InGa$_{6}$As$_{3}$Sb$_{4}$ (space group R3m), biaxial ε$_{∥}$ = -1%, (0001) plane by DFT (PBEsol) => volume 26 Å³ per atom
P2Se5 (space group P21/c) by MS2 => volume 29 Å³ per atom [lab value: volume 26.97 Å³/atom (295 K, diffraction)]